Benchmark for antifluorite Mg2Sn (Fm-3m)

Electronic dielectric constant: calculated: r²SCAN shifted to the HSE06 gap 15.4; r²SCAN with independent particles and HSE06's gap, on the r²SCAN structure 15.4; HSE06+D3 14.8; r²SCAN with independent particles and G0W0's gap, on the r²SCAN structure 15.1; r²SCAN, on the r²SCAN+D4 structure 15; r²SCAN with independent particles and r²SCAN's gap, on the r²SCAN structure 15.6; r²SCAN+D3 14.9; r²SCAN 15.19; HSE06 15.7; r²SCAN, on the r²SCAN+rVV10 structure 15; HSEsol 15.4 | experiment: 15.5; 16.4 (near-infrared refractive index)
Volume: calculated: LDA 24.65 Å³/atom; rVV10 26.62 Å³/atom; CHGNet 0.3.0 (machine-learned potential) 26.36 Å³/atom; r²SCAN+rVV10 25.53 Å³/atom; PBEsol 25.53 Å³/atom; MACE-MPA-0 (machine-learned potential) 25.91 Å³/atom; PET-OMat-S (machine-learned potential) 26.26 Å³/atom; B3LYP 26.25 Å³/atom; PBE 26.32 Å³/atom; HSE06 25.74 Å³/atom; r²SCAN 25.74 Å³/atom; revPBE 27.03 Å³/atom; r²SCAN0 25.46 Å³/atom; PBE0 25.75 Å³/atom | experiment: 25.73 Å³/atom (diffraction)
Thermal expansion at 300 K: calculated: PET-OMAD-S (machine-learned potential) 17.29 10⁻⁶/K; r²SCAN 15.6 10⁻⁶/K; PBEsol 16.11 10⁻⁶/K | experiment: 16 10⁻⁶/K (300 K); 15 10⁻⁶/K (293 K)
Direct gap: calculated: OFR2 1.85 eV; r²SCAN+D4 2.06 eV; r²SCAN 2.02 eV; GW (G0W0 from PBE) 2.02 eV; r²SCAN+D3 2.11 eV; r²SCAN+rVV10 2.04 eV; PBE0 2.62 eV; GW (G0W0 from HSE06) 2.11 eV; B3LYP 2.31 eV; HSEsol 2.09 eV; r²SCANh 2.41 eV; HSE06 2.05 eV; r²SCAN+D3(BJ) 2.06 eV; r²SCAN+D3(BJ)-ATM 2.08 eV | experiment: 1.2 eV (smallest direct gap)
Density: calculated: PBEsol 3.627 g/cm³; r²SCANh 3.62 g/cm³; HSE06 3.6 g/cm³; r²SCAN+rVV10 3.63 g/cm³; PBE 3.518 g/cm³; r²SCAN 3.6 g/cm³ | experiment: 3.591 g/cm³
Lattice thermal conductivity at 300 K: calculated: Boltzmann equation in r²SCAN+rVV10 8.6 W/(m K); r²SCAN 8.1 W/(m K) | experiment: 9.2 W/(m K) (thermal conductivity, antifluorite, 300 K); 5.9 W/(m K) (thermal conductivity, 300 K); 6.28 W/(m K) (thermal conductivity, 300 K, total thermal conductivity)